Simulation summary

[r2SCAN] amorphous Zr60B26Ta14 (remark: a learned potential made the glass; not converged): Seebeck coefficient (300 K) = 2.1 uV/K
[SCAN+rVV10] fluorite-type CoSi2, +3% (110) biaxial strain: volume per atom = 12.7 Å^3/atom [experiment: unstrained CoSi2 (Fm-3m): volume 12.87 Å³/atom (diffraction)]